First-principles data

Ag8Zn4In [C2/m] | DFT-r2SCAN | heat of formation: -0.02 eV per atom
CLaMo2Sn2 [P4/mmm, tetragonal] | vdW-DF3-opt2 | heat of formation: -0.21 eV per atom
lithium hexahydroxoplatinate(IV) (Li2Pt(OH)6) [P-3, trigonal] | r2SCAN+rVV10 | heat of formation: -1.27 eV per atom
CaPtSn [Pnma] | DFT-r2SCAN | heat of formation: -1.00 eV per atom
AlIrSc [Pnma, orthorhombic] | DFT-r2SCAN | heat of formation: -1.00 eV per atom
NbW3S8 [Pmm2] | r2SCAN+rVV10 | heat of formation: -0.98 eV per atom
spinel cadmium chromite | HSE06+D3 | heat of formation: -2.06 eV per atom
AlNbW2 [P4_2/mmc, tetragonal] | TM | heat of formation: -0.14 eV per atom
Cl9K2Ta3 [P-1, triclinic], NSP calculation | DFT-r2SCAN | heat of formation: -1.75 eV per atom
Ru2Si [Pnma, orthorhombic] | DFT-r2SCAN | heat of formation: -0.40 eV per atom
CZTS (Cu2ZnSnS4) [Pmc2_1, orthorhombic] | SCAN+rVV10 (remark: doubtful: it includes the strain energy of another functional's geometry) | heat of formation: -0.54 eV per atom; vs observed: Cu2ZnSnS4 (I-4): formation enthalpy -0.6058 eV/atom
Ba2O7Ta2 [Cmcm, orthorhombic] | DFT-HSE06 | heat of formation: -3.12 eV per atom
FrSeF6 [R-3m] | DFT-r2SCAN | heat of formation: -2.07 eV per atom
Mo2O8W [P-3m1, trigonal] | DFT-r2SCAN | heat of formation: -2.07 eV per atom
Cr2CuMn3O24P6 [P1, triclinic] | r2SCAN+U | heat of formation: -2.19 eV per atom
Cu3AlO6 [C2/m] | r2SCAN+U | heat of formation: -1.21 eV per atom